Computed values

According to OFR2, tetragonal Au$_{2}$Cu$_{3}$ in I4/mmm (P = 12 GPa) has a mean atomic volume of 12.9 A^3/atom.
According to r2SCAN+rVV10, BaPdSe2 in Cmcm has a band gap pressure coefficient of -100 meV/GPa, a calculated band-gap deformation potential dE_g/d ln V of 4.22 eV, a calculated change in the smallest direct energy gap per unit volumetric strain of 4.19 eV and a B of 42.1 GPa.
According to HSE06, scheelite-type PbWO4 in I41/a (-0.5% uniaxial strain along [001]) has a unit-cell parameter a of 5.512 angstrom, a c-axis length of 12.05 angstrom, a crystallographic density D$_{x}$ of 8.256 g cm⁻³, a mean nearest-neighbour distance of 1.926 angstrom, a distance from oxygen to the closest atom in its first coordination shell of 1.787 angstrom and a maximum distance from O to its first-shell neighbors of 1.787 angstrom. Measurements on unstrained PbWO4 (I41/a) find a = 5.445, c = 12.05 Å (diffraction) and a density of 8.46 g/cm³ (given as specific gravity).
According to r2SCAN, monoclinic Cs$_{2}$S$_{2}$O$_{3}$·H$_{2}$O in C2/m has a Pugh's ratio B/G of 2.28, a longitudinal sound velocity of 2.98 km/s, a shear sound velocity of 1.57 km/s, an average elastic wave velocity v$_{m}$ of 1.75 km/s, a Debye temperature (Θ$_{D}$) of 197 K and a minimum lattice thermal conductivity of 0.49 W/(m K).
At the HSE06 level, triclinic Ce$_{11}$O$_{20}$ in P$\bar{1}$ shows a calculated direct band gap of 0.08 eV.
At the r2SCAN level, NiPt2Cu4 in P1 shows a DOS(E$_{F}$) (with SOC) of 0.63 per eV per atom and a cohesive energy E$_{c}$ including the spin-orbit interaction of 4.41 eV per atom.
According to HSE06 + spin-orbit coupling, positive charge carriers (holes) in cubic Ba$_{2}$ZnWO$_{6}$ (barium zinc tungstate) in Fm$\bar{3}$m has a Seebeck coefficient at 900 K and a carrier concentration of 1e+18 cm⁻³ of 883 μV K⁻¹, a Seebeck coefficient at 900 K and a carrier concentration of 1e+19 cm⁻³ of 685 μV K⁻¹, a Seebeck coefficient at 900 K and a carrier concentration of 1e+20 cm⁻³ of 486 μV K⁻¹ and a Seebeck coefficient at 900 K and a carrier concentration of 1e+21 cm⁻³ of 288 μV K⁻¹.
At the r2SCAN level, monoclinic Ag$_{6}$Se$_{2}$S in C2/c (remark: elastically unstable) shows a stiffness coefficient c$_{46}$ of -1.6 GPa.
According to r2SCAN+U, monoclinic AgNpBr$_{5}$ in C2/c has a distance to the convex hull of 29 meV/atom and a crystallographic density D$_{x}$ of 4.86 g cm⁻³.
According to PBEsol, monoclinic K$_{4}$AuHCl$_{2}$ in P2/m has a ΔE$_{f}$ of -1.03 eV per atom.
According to r2SCAN, hexagonal Nb$_{2}$VCo$_{3}$ in P6$_{3}$/mmc has a crystallographic density D$_{x}$ of 8.64 g cm⁻³.
At the r2SCAN level, Y at the Zr position complexed with Al at the Hf position in HfZrO$_{4}$ (hafnium zirconate) in Pc (modeled as an ordered alloy) (remark: the host may rearrange around Al_Hf–Y_Zr(0)) shows a (0/2−) CTL above the VBM of 0.62 eV.
According to r2SCAN, orthorhombic Pd$_{2}$Cu$_{3}$Au in Cmmm has a stiffness coefficient c$_{44}$ of 94.9 GPa, a stiffness coefficient c$_{55}$ of 94.4 GPa and a stiffness coefficient c$_{66}$ of 51.6 GPa.
At the r2SCAN+rVV10 with HSE06 band edges level, TiAl(101) on In2O3(110) (bixbyite structure) (remark: the interface didn't stay intact) shows an electron Schottky barrier of -0.55 eV.
At the r2SCAN with HSE06 band edges level, Cr3Ge on AlP(110) (remark: this method failed its lab check) shows an electron Schottky barrier of 0.68 eV and a hole Schottky barrier of 1.58 eV.
According to r2SCAN+U, a configurationally random alloy of Y$_{0.875}$Ca$_{0.125}$TiO$_{3}$ in Pnma has a ΔE$_{f}$ of -3.58 eV per atom.
At the r2SCAN+U level, monoclinic Ag$_{2}$NiRhF$_{8}$ in P2/m shows a vibrational Helmholtz energy A$_{vib}$ at 50 K of 46 meV/atom, a vibrational Helmholtz energy A$_{vib}$ at 100 K of 42 meV/atom, a vibrational Helmholtz energy A$_{vib}$ at 200 K of 27 meV/atom, a vibrational Helmholtz energy A$_{vib}$ at 298 K of 2 meV/atom, a vibrational Helmholtz energy A$_{vib}$ at 600 K of -114 meV/atom and a vibrational Helmholtz energy A$_{vib}$ at 1000 K of -325 meV/atom.
At the PBEsol level, Pd5PtTe4 in C2 shows a bulk modulus B$_{0}$ of 100 GPa.
At the r2SCAN+SOC level, orthorhombic V$_{6}$Mo$_{3}$Al$_{2}$Zn in Immm shows a mean atomic volume of 14.1 A^3/atom.
According to r2SCAN, orthorhombic HoCd$_{3}$ in Cmcm has a ρλ along the worst axis of 20.8 ×10⁻¹⁶ Ω m².
At the r2SCAN+rVV10 level, rhombohedral Ba$_{4}$Pt$_{2}$Br in R$\bar{3}$m shows a calculated SOC-corrected band gap of 0.00 eV.
According to r2SCAN+U+rVV10, orthorhombic Cs$_{2}$CrBr$_{2}$Cl$_{2}$ in Cmce has a d$_{NN}$(Cr–Cl) of 2.40 angstrom, a d$_{NN}$(Cr–Br) of 2.59 angstrom and a d$_{NN}$(Cs–Cl) of 3.51 angstrom.
According to r2SCAN, hexagonal YNi$_{4}$Ga$_{6}$ in P$\bar{6}$m2 has a modulus of rigidity of 49.3 GPa, an elastic modulus (E) of 132 GPa, a Poisson's ratio σ of 0.33, a crystallographic density D$_{x}$ of 7.74 g cm⁻³, a B of 132 GPa and an elastic anisotropy (universal index) of 0.17.
At the r2SCAN+rVV10 level, rhombohedral PbInTe$_{2}$ in R$\bar{3}$m shows a crystallographic density D$_{x}$ of 7.56 g cm⁻³, a decomposition energy ΔE$_{d}$ (compound minus competing phases) of 58 meV/atom, an atomization energy per atom of 3.10 eV per atom and a Fermi-level density of states of 0.43 per eV per atom.